Calculated properties

Al3VO6 [P-1, triclinic] | r2SCAN+U | mean atomic volume: 8.9 Å^3/atom
Na3AuO [Pm-3m, cubic], (001) in-plane biaxial strain of +1% | PBEsol+D3(BJ) | mean atomic volume: 18.0 Å^3/atom
Cs4WS5 [P2_1/m, monoclinic] | r2SCAN | mean atomic volume: 41.7 Å^3/atom
Cd3SSeTe [Cm] | HSE06 | mean atomic volume: 29.7 Å^3/atom
Cu3Ag [Pmma] | r2SCAN | mean atomic volume: 12.9 Å^3/atom
WMoSi2C4 [P3m1] | WC | mean atomic volume: 11.6 Å^3/atom
YMo2N5 [Cmm2, orthorhombic] | r2SCAN | mean atomic volume: 13.7 Å^3/atom
TaWN2 [P-6m2, hexagonal], (0001) in-plane biaxial strain of -3.6% | PBEsol | mean atomic volume: 9.8 Å^3/atom
PtAg3 [Pm-3m], -1% uniaxial strain along [001] | WC | mean atomic volume: 16.3 Å^3/atom
ordered In0.6Ga0.2Al0.2Sb [Cm, monoclinic] | HSE06 | mean atomic volume: 32.6 Å^3/atom
VZnGa [P6_3/mmc, hexagonal] | r2SCAN (remark: doubtful) | mean atomic volume: 14.3 Å^3/atom
ordered Sn0.125Si0.875 [P3m1, trigonal], (0001) in-plane biaxial strain of +2.4% | GFN1-xTB (tight binding) | mean atomic volume: 23.9 Å^3/atom
NbMoSi4 [C2/m, monoclinic], under an applied pressure of 3 GPa | SevenNet-l3i5 (machine-learned potential) | mean atomic volume: 14.0 Å^3/atom
Nb3Te0.25Bi0.75 [Pm-3n], random alloy | r2SCAN | mean atomic volume: 18.9 Å^3/atom
Y2Si [P-31m, trigonal] | r2SCAN | mean atomic volume: 26.0 Å^3/atom
Nd3Y2Ge3 [P6_3/mcm, hexagonal] | r2SCAN | mean atomic volume: 27.0 Å^3/atom
Ca2V2O7(O2) [C2/c] | r2SCAN | mean atomic volume: 15.0 Å^3/atom
CaCu3O(PO4)3 [P2_1/m, monoclinic] | r2SCAN | mean atomic volume: 11.3 Å^3/atom
monoclinic double perovskite Sr2HoNbO6 | r2SCAN | mean atomic volume: 14.0 Å^3/atom
Ir4CuAl3 [P4/mmm, tetragonal] | MACE-MPA-0 (machine-learned potential) | mean atomic volume: 13.5 Å^3/atom
hexagonal chromium disilicide, under an applied pressure of 5 GPa | PBEsol | mean atomic volume: 11.3 Å^3/atom [observed: CrSi2 (P6422) at ambient pressure: volume = 12.02 Å³/atom (diffraction)]
LaCuO3 [Pbcm, orthorhombic] | r2SCAN | mean atomic volume: 13.9 Å^3/atom [observed: LaCuO3 (P4/mmm): volume = 11.59 Å³/atom (diffraction)]
tetragonal diplatinum silicide | r2SCAN0 | mean atomic volume: 15.1 Å^3/atom [observed: volume = 15.49 Å³/atom (diffraction)]
CuSbS3 [R-3, rhombohedral] | r2SCAN+rVV10 | mean atomic volume: 20.7 Å^3/atom
iron [P6_3/mmc, hexagonal] | r2SCAN | mean atomic volume: 12.2 Å^3/atom [observed: Fe (Im-3m): volume = 11.84 Å³/atom (diffraction)]
LiPuI3 [P2_1/m, monoclinic] | r2SCAN+rVV10 | mean atomic volume: 36.4 Å^3/atom
PdSi2 [I4/mmm] | LDA | mean atomic volume: 14.4 Å^3/atom
MgZn4S3Te2 [R3m] | PBEsol | mean atomic volume: 23.3 Å^3/atom
AgMgSbO4 [I-4, tetragonal] | HISS | mean atomic volume: 17.1 Å^3/atom
Hf2Fe3Si [P63/mmc] | r2SCAN | mean atomic volume: 14.2 Å^3/atom
GaSe2 [P-1, triclinic] | r2SCAN+rVV10 | mean atomic volume: 25.9 Å^3/atom
potassium hexaiodotellurate [I4/m, tetragonal] | r2SCAN | mean atomic volume: 43.4 Å^3/atom